Hafnium (Hf)
First ionization energy: 6.83 eV

Magnesium (Mg)
First ionization energy: 7.65 eV